First-principles data

La6PtSb2 (space group P-62m) was studied in r²SCAN+rVV10, where its crystallographic density D<sub>x</sub> equals 7.51 g/cm3.

NaH (space group P63/mmc) was studied in DFT (PBEsol), where its atomic volume equals 14.0 Å^3/atom. In the lab, NaH (Fm-3m) shows a volume of 14.53 Å³/atom (diffraction).

monoclinic RhGeTe (space group P2<sub>1</sub>/c, monoclinic) was studied in DFT (r2SCAN), where its m<sub>e</sub>* at 6° from [10−1] equals 0.29 m_0, its effective mass of electrons along the crystallographic b axis equals 0.34 m_0 and its m<sub>e</sub>* at 6° from [101] equals 0.59 m_0.

tetragonal barium copper gallium germanide (BaCuGaGe<sub>2</sub>) (space group I-4m2, tetragonal) was studied in DFT (r2SCAN), where its electric field gradient V<sub>zz</sub> at Ge equals -9.79 ×10²¹ V/m², its asymmetry parameter η of the Ge EFG tensor equals 0.49, its Ge quadrupolar coupling constant C<sub>Q</sub> (absolute value) equals 46.4 MHz and its highest nuclear quadrupole resonance frequency of germanium equals 7.58 MHz.

rhombohedral HfSiC<sub>2</sub> (space group R3m, rhombohedral) was studied in SevenNet-0 (machine-learned potential), where its lowest zone-center optical phonon frequency (negative if imaginary) equals 24.27 cm⁻¹.

Within r²SCAN+rVV10, hexagonal Sc-Zn compound ScZn<sub>3</sub> (space group P6<sub>3</sub>/mmc, hexagonal) is found to have an atomic volume of 15.9 Å^3/atom.

Within DFT (r2SCAN), monoclinic Ca-Pt-In-Sn compound CaPt<sub>2</sub>InSn (space group P2<sub>1</sub>/m, monoclinic) is found to have a second-order elastic constant C<sub>11</sub> of 131 GPa, a second-order elastic constant C<sub>12</sub> of 78.0 GPa, a second-order elastic constant C<sub>13</sub> of 95.0 GPa, a second-order elastic constant C<sub>22</sub> of 121 GPa, a second-order elastic constant C<sub>23</sub> of 91.9 GPa and a second-order elastic constant C<sub>33</sub> of 109 GPa.

Within DFT (r2SCAN), monoclinic cesium rubidium tin fluoride (CsRb<sub>2</sub>Sn<sub>2</sub>F<sub>7</sub>) (space group C2/m, monoclinic) is found to have an average Bader charge of Cs of 0.92 e, an average Bader charge of Rb of 0.90 e, an average Bader charge of Sn of 1.56 e and an average Bader charge of F of -0.83 e.

tetragonal titanium iridium oxide (TiIrO<sub>4</sub>) (space group I4<sub>1</sub>md, tetragonal) was studied in optB88-vdW, where its average DOS within approximately ±0.4 eV of the Fermi level equals 0.433 states/eV per atom.

Within DFT (r2SCAN), orthorhombic Sc-Bi compound Sc<sub>5</sub>Bi (space group Cmmm, orthorhombic) is found to have a total magnetic moment per atom of 0.58 μ_B/atom.

orthorhombic Ta-Pt compound TaPt (space group Cmcm, orthorhombic) (+3% (010) biaxial strain) was studied in DFT (PBEsol) (remark: without LO-TO splitting), where its highest Γ-point phonon frequency equals 172 cm⁻¹.

Within r²SCAN+rVV10, tetragonal Sr<sub>2</sub>Ca<sub>2</sub>SbAsO (space group I4mm, tetragonal) (temperature: 300 K) is found to have a median mean free path (MFP) of heat-conducting phonons of 31 nm, a median group speed of heat-conducting phonon modes of 2.6 km/s and a median τ of heat-carrying phonons of 11 ps.

Within DFT (r2SCAN), hexagonal Y-Mg-Ir-Pt compound Y<sub>3</sub>Mg<sub>3</sub>IrPt<sub>2</sub> (space group P-62m, hexagonal) is found to have an imaginary part of the dielectric constant due to interband transitions at 0.5 eV of 75, an imaginary part of the dielectric constant due to interband transitions at 0.75 eV of 46, an imaginary part of the dielectric constant due to interband transitions at 1 eV of 42, an imaginary part of the dielectric constant due to interband transitions at 1.25 eV of 26, an imaginary part of the dielectric constant due to interband transitions at 1.5 eV of 21 and an imaginary part of the dielectric constant due to interband transitions at 2 eV of 16.

Within DFT (r2SCAN), NbV2Se4 (space group C2/m) is found to have a second-order elastic constant C<sub>11</sub> of 139 GPa, a second-order elastic constant C<sub>12</sub> of 42.6 GPa, a second-order elastic constant C<sub>13</sub> of 46.2 GPa, a second-order elastic constant C<sub>22</sub> of 116 GPa, a second-order elastic constant C<sub>23</sub> of 41.6 GPa and a second-order elastic constant C<sub>33</sub> of 155 GPa.

Within DFT (r2SCAN), SrLaPdAu (space group Amm2) is found to have an imaginary part of the dielectric constant due to interband transitions at 3 eV of 8.5 and an imaginary part of the dielectric constant due to interband transitions at 5 eV of 5.6.

Ca2IrRhGe4 (space group Amm2) was studied in r²SCAN+SOC, where its average DOS within approximately ±0.4 eV of the Fermi level equals 0.397 states/eV per atom.

Within MACE-MPA-0 (machine-learned potential), cubic magnesium rhodium boride (MgRh<sub>3</sub>B) (space group Pm-3m, cubic) is found to have an atomic volume of 13.7 Å^3/atom.

Within hybrid DFT (HSE06), rhombohedral indium tin bromide (InSnBr<sub>3</sub>) (space group R-3, rhombohedral) is found to have a calculated E<sub>g</sub> of 2.94 eV.

Within r²SCAN+D3(BJ)-ATM, a neutral Zr vacancy (site 1 of 2) in ZrCuGa (space group P-6m2) (36-atom cell, from the pure elements) is found to have an energy of formation of 4.03 eV.

Within DFT (r2SCAN), hexagonal Lu-Cu-Sn compound LuCuSn (space group P6<sub>3</sub>/mmc, hexagonal) is found to have a width of the hyperbolic region of 0.23 eV and an average interband contribution to Im(ε) in the 800–2500 nm range of 31.

cubic hafnium germanide (HfGe) (space group Fm-3m, cubic) was studied in DFT (r2SCAN), where its average phonon frequency of the Hf atoms equals 116 cm⁻¹ and its average phonon frequency of the Ge atoms equals 200 cm⁻¹.

Within r²SCAN+rVV10, the (111) surface of antiperovskite La3InN (space group Pm-3m) (ending in N over La3In) is found to have a work function φ of 3.35 eV.

Fe (110) [Im-3m] deposited on AlP (110) [F-43m] was studied in r²SCAN+rVV10, where its shortest nearest-neighbor distance across the interface equals 2.31 Å and its dipole potential step across the interface equals 0.595 eV.

Within LC-ωPBE, ZrRu2Si (space group Fm-3m) (at 3 GPa) is found to have a calculated E<sub>g</sub> of 5.21 eV.